Computed values

1. monoclinic gallium sesquisulfide in Cc: PET-OMAD-S (machine-learned potential) (remark: without LO-TO splitting) ω$_{max}$(Γ) 393 cm^-1; vs experiment: highest zone-centre phonon 407 cm⁻¹ (powder, Raman scattering)
2. CaAl$_{2}$Te$_{2}$Se$_{2}$ in Pnc2: PBEsol (remark: without LO-TO splitting) ω$_{max}$(Γ) 403 cm^-1
3. Cu2CdGeSSe3 in Cm, No. 8, at 3 GPa: PBEsol (remark: without LO-TO splitting) ω$_{max}$(Γ) 357 cm^-1
4. MnNi$_{7}$ in Fm$\bar{3}$m, -0.75% biaxial strain parallel to (001): HSE06 (remark: doubtful: the cells may be in different spin or electronic states, so their differences needn't come from the stated change; without LO-TO splitting) ω$_{max}$(Γ) 321 cm^-1
5. BaSrMgSbAs in Cmc2$_{1}$: r²SCAN+rVV10 (remark: without LO-TO splitting) ω$_{max}$(Γ) 250 cm^-1
6. CaRu$_{2}$P$_{2}$ in I4/mmm: PBEsol (remark: without LO-TO splitting) ω$_{max}$(Γ) 396 cm^-1
7. V$_{3}$SiC in Cmcm: r²SCAN (remark: without LO-TO splitting) ω$_{max}$(Γ) 726 cm^-1
8. SrRu2O6 in P-31m: PET-MAD-S 1.6+D3(BJ) (machine-learned potential) (remark: without LO-TO splitting) ω$_{max}$(Γ) 660 cm^-1; vs experiment: highest zone-centre phonon 632.5 cm⁻¹ (layered hexagonal, Ru honeycomb, powder, 300 K, polarized Raman)
9. zircon-type lutetium vanadate: HSE06 (remark: without LO-TO splitting) ω$_{max}$(Γ) 945 cm^-1; vs experiment: highest zone-centre phonon 901 cm⁻¹ (Raman)
10. TlInZnSiTe$_{4}$ in I222: r²SCAN (remark: without LO-TO splitting) ω$_{max}$(Γ) 346 cm^-1
11. AlBiSe in P2$_{1}$/m, +2.4% uniaxial deformation along [010], cell otherwise fixed: rVV10 (remark: without LO-TO splitting) ω$_{max}$(Γ) 357 cm^-1
12. NaCuSiS3 in Cc: r²SCAN (remark: without LO-TO splitting) ω$_{max}$(Γ) 572 cm^-1
13. LaAuZn$_{2}$Ga in I4mm: PBEsol (remark: without LO-TO splitting) ω$_{max}$(Γ) 202 cm^-1
14. Ta$_{3}$V$_{3}$N$_{4}$ in P4mm: PET-OMat-S (machine-learned potential) (remark: without LO-TO splitting) ω$_{max}$(Γ) 661 cm^-1
15. Fr$_{2}$NbSeCl$_{5}$ in I4mm, [001] axis strained uniaxially by -3%: PBEsol (remark: without LO-TO splitting) ω$_{max}$(Γ) 337 cm^-1
16. C$_{2}$N$_{2}$O$_{6}$S$_{2}$ in C2/c, P = 3 GPa: r²SCAN+D3(BJ) (remark: without LO-TO splitting) ω$_{max}$(Γ) 1731 cm^-1
17. Mg$_{2}$Mn$_{3}$ScS$_{8}$ in C2/m: r²SCAN (remark: has imaginary modes; without LO-TO splitting) ω$_{max}$(Γ) 367 cm^-1
18. LaCu$_{2}$Ag$_{3}$ in P6/mmm: HSE06 (remark: without LO-TO splitting) ω$_{max}$(Γ) 212 cm^-1
19. HfZr2N4 in Cmcm: r²SCAN (remark: has imaginary modes; without LO-TO splitting) ω$_{max}$(Γ) 708 cm^-1
20. Ba3Sc4O9 in R-3: PBEsol (remark: without LO-TO splitting) ω$_{max}$(Γ) 717 cm^-1
21. WTi$_{5}$ in C2/m: r²SCAN (remark: without LO-TO splitting) ω$_{max}$(Γ) 270 cm^-1
22. V3Ru in Pm-3n: PET-OMAD-S (machine-learned potential) (remark: without LO-TO splitting) ω$_{max}$(Γ) 331 cm^-1
23. ordered Pd$_{3}$AuZn$_{1.5}$Cd$_{0.5}$ in I4mm: r²SCAN (remark: without LO-TO splitting) ω$_{max}$(Γ) 215 cm^-1
24. orthorhombic silicon(IV) sulfide, [100] axis strained uniaxially by +1.5%: optPBE-vdW (remark: without LO-TO splitting) ω$_{max}$(Γ) 594 cm^-1; vs experiment: unstrained SiS2 (bulk chain structure of edge-sharing tetrahedra, Ibam): highest zone-centre phonon 630 cm⁻¹ (Raman)
25. Sr$_{3}$Zn$_{3}$BiAs$_{2}$H$_{3}$ in R3, P = 7.5 GPa: PET-OMat-S (machine-learned potential) (remark: without LO-TO splitting) ω$_{max}$(Γ) 1261 cm^-1
26. ZnY2GeN4 in I-42m: PBEsol (remark: without LO-TO splitting) ω$_{max}$(Γ) 670 cm^-1
27. ordered Cd$_{0.25}$Zn$_{0.75}$Se in Pmm2: PBEsol (remark: without LO-TO splitting) ω$_{max}$(Γ) 223 cm^-1
28. RbMgH$_{2}$F in P4/mmm: HSE06 (remark: without LO-TO splitting) ω$_{max}$(Γ) 1058 cm^-1
29. SrBa$_{2}$YTe$_{4}$ in P2/m: PBEsol (remark: without LO-TO splitting) ω$_{max}$(Γ) 147 cm^-1
30. LuNbN$_{2}$ in P6$_{3}$/mmc: PBEsol (remark: without LO-TO splitting) ω$_{max}$(Γ) 663 cm^-1
31. Ba$_{2}$Cu$_{2}$NiF$_{12}$ in P$\bar{1}$: r²SCAN+U (remark: without LO-TO splitting) ω$_{max}$(Γ) 531 cm^-1
32. ordered Cd$_{0.25}$Zn$_{0.75}$Se$_{0.5}$Te$_{0.5}$ in Pm: PBEsol (remark: without LO-TO splitting) ω$_{max}$(Γ) 212 cm^-1